Calculated properties

Formula; Symmetry; Theory; Mean atomic volume [Å3/atom]; lab value
Ni2B (dinickel boride); I4/mcm; B3LYP; 8.8; volume = 8.82 Å³/atom (diffraction)
Al1 Be2 Os2; P4/mbm; OFR2; 11.0; -